{"compound": "MgHf2Ag", "space_group": "P4mm", "method": "r2SCAN", "λ_dip (reflectance) [nm]": 480, "reflectance R(λ_dip) [%]": 55}
{"compound": "trigonal Zn5SeS4", "space_group": "P3m1", "method": "r2SCAN", "band gap pressure coefficient [meV/GPa]": 52.6, "computed band gap volume deformation potential [eV]": -3.95, "computed aV (lowest direct gap) [eV]": -3.95, "hydrostatic bulk modulus [GPa]": 75.1}
{"compound": "monoclinic Mo2CoNiPt3", "space_group": "C2/m", "method": "r2SCAN", "largest atom-resolved magnetic moment [μB]": 2.08, "unsigned degree of spin polarisation at EF [%]": 12}
{"compound": "C26H28N6", "space_group": "P-1", "method": "r²SCAN+rVV10", "V/N [Å³/atom]": 9.2}
{"compound": "BeCl2", "space_group": "Pmc21", "system": "temperature: 300", "method": "Boltzmann equation in PET-MAD, on a structure that the potential relaxed and DFT didn't", "mean phonon thermal conductivity κph at 300 K from the Peierls-Boltzmann equation with a learned interatomic potential [W/mK]": 9.39, "lattice thermal conductivity (LTC) along the highest-LTC direction, MLFF-based BTE, 300 K [W/mK]": 20.00, "smallest principal value of the MLIP-based BTE lattice thermal conductivity tensor at 300 K [W/mK]": 0.54, "MLIP-based Boltzmann-transport lattice thermal conductivity anisotropy (highest/lowest direction) at 300 K": 37.36, "MLIP-BTE average κ_lat at 300 K with no isotope scattering [W/mK]": 9.91, "avg. phonon linewidth/frequency (300 K, BTE, ML potential) [%]": 1.10}
{"compound": "rhombohedral Mg2Au4ZnGe", "space_group": "R-3m", "method": "r2SCAN", "DOS at the Fermi level [per eV per atom]": 0.28}
{"compound": "tetragonal Cu4CdZnSn2S8", "space_group": "P-42m", "method": "r2SCAN", "vib. free energy (50 K) [meV atom⁻¹]": 35, "vib. free energy (100 K) [meV atom⁻¹]": 31, "vib. free energy (200 K) [meV atom⁻¹]": 12, "vib. free energy (298 K) [meV atom⁻¹]": -17, "vib. free energy (600 K) [meV atom⁻¹]": -149, "vib. free energy (1000 K) [meV atom⁻¹]": -382}
{"compound": "AlN (aluminum nitride)", "system": "lithium–gallium defect pair (Li_Al–Ga_Al)", "method": "HSE06", "remark": "another spin is within 0.1 eV", "net spin moment at charge +1 [μB]": 3}
{"compound": "monoclinic Zr5C4N", "space_group": "C2/m", "system": "oxygen atom occupying a carbon lattice site (site 2 of 2), 1 of 12 replaced", "method": "r2SCAN", "density of states within about 0.4 eV of the Fermi energy [states/eV per atom]": 0.204}
{"compound": "orthorhombic KBa2TaO5", "space_group": "Immm", "method": "r2SCAN", "lowest optical phonon frequency at Γ (imaginary shown as negative) [1/cm]": 34.96, "mean clamped-ion dielectric constant": 3.820, "directionally averaged long-wavelength refractive index": 1.955}
{"compound": "KAlH4", "space_group": "Pnma", "method": "r2SCAN", "phonon cut-off frequency ν_max [1/cm]": 1849, "zone-center wavenumber νLO of the highest longitudinal mode [1/cm]": 1849, "mean vibrational frequency [1/cm]": 701, "TD derived from the average phonon frequency [K]": 1345, "largest gap in the phonon spectrum [1/cm]": 832, "zero-point energy (ZPE) [meV atom⁻¹]": 130.4}
{"compound": "Pu2Cl5", "space_group": "C2/c", "method": "r²SCAN+U", "saturation magnetization [T]": 0.70}
{"compound": "tetragonal Sr2MgMoO6 (strontium magnesium molybdate)", "space_group": "I4/m", "system": "holes", "method": "HSE06 + spin-orbit coupling", "thermoelectric power (TEP) at 300 K with doping of 1e+18 per cubic centimetre [uV/K]": 736, "thermoelectric power (TEP) at 300 K with doping of 1e+19 per cubic centimetre [uV/K]": 537, "thermoelectric power (TEP) at 300 K with doping of 1e+20 per cubic centimetre [uV/K]": 340, "thermoelectric power (TEP) at 300 K with doping of 1e+21 per cubic centimetre [uV/K]": 148}
{"compound": "SrAl2GeO6", "space_group": "C2/c", "system": "Al on Ge's site", "method": "r²SCAN with HSE06 band edges", "remark": "further charges may be stable", "unpaired-electron count n_unp at a net charge of 0": 1, "unpaired-electron count n_unp at a net charge of -1": 0.00}
{"compound": "rhombohedral TiNb2Ir4Al", "space_group": "R-3m", "method": "PET-OMat-S (machine-learned potential)", "elastic stiffness c11 [GPa]": 268.1, "elastic stiffness c12 [GPa]": 276.7, "elastic stiffness c13 [GPa]": 146.4, "elastic stiffness c33 [GPa]": 290.9, "elastic stiffness c44 [GPa]": -372.3}
{"compound": "monoclinic CaSF", "space_group": "C2/m", "method": "SOGGA", "electron effective mass [m0]": 1.07}
{"compound": "Pm-3m MgPd(111) on P-6m2 TaN(10-11)", "method": "r²SCAN+rVV10", "interfacial work of separation [J/m^2]": 3.48, "minimum interfacial distance [Å]": 2.30, "work function of the film minus that of the substrate [eV]": 0.118}
{"compound": "trigonal Sn4Si7C", "space_group": "P3m1", "method": "PET-MAD-S 1.6 (machine-learned potential)", "Voigt–Reuss–Hill shear modulus [GPa]": 23.03, "Young's modulus (Voigt–Reuss–Hill average) [GPa]": 62.16, "elastic stiffness c11 [GPa]": 88.19, "elastic stiffness c12 [GPa]": 66.67, "elastic stiffness c13 [GPa]": 40.08, "elastic stiffness c33 [GPa]": 155.0}
{"compound": "pyrite-type osmium diselenide", "experimental value": "volume = 17.52 Å³/atom (diffraction)", "method": "r2SCAN", "V/N [Å³/atom]": 17.8}
{"compound": "orthorhombic Y(HSeO3)(SeO3)·2H2O", "space_group": "P2_12_12_1", "method": "r²SCAN+rVV10", "⟨q_Bader⟩(Y) [e]": 2.33, "⟨q_Bader⟩(H) [e]": 0.63, "⟨q_Bader⟩(Se) [e]": 2.10, "⟨q_Bader⟩(O) [e]": -1.21}
{"compound": "TcRu3", "space_group": "Pmm2", "system": "(101) surface", "method": "r2SCAN", "γ_surf [J/m^2]": 3.08}
{"compound": "tetragonal Zr8Cu2AsP", "space_group": "P422", "system": "1/1 SL", "method": "MS-B86bl", "density of states within about 0.4 eV of the Fermi energy [states/eV per atom]": 0.893}
{"compound": "Mg3Ir2In2", "space_group": "R-3m", "method": "r2SCAN", "shear elastic modulus [GPa]": 27.9, "elastic modulus [GPa]": 76.7, "Poisson's ratio ν": 0.37, "crystallographic density Dx [g/cm³]": 8.71, "hydrostatic bulk modulus [GPa]": 96.9, "universal anisotropy index A^U": 1.6}
{"compound": "monoclinic CdScF5", "space_group": "C2/c", "method": "r²SCAN shifted to the HSE06 gap", "lowest photon energy with direct absorption coefficient α_dir ≥ 1 μm⁻¹ [eV]": 7.85, "computed absorption onset relative to the band gap [eV]": 0.63, "lowest photon energy with direct absorption coefficient α_dir ≥ 10 μm⁻¹ [eV]": 8.31, "α_dir(589 nm) [per μm]": 0.00, "theoretical maximum power conversion efficiency of a 0.5 μm thick solar cell from direct absorption [%]": 0.0}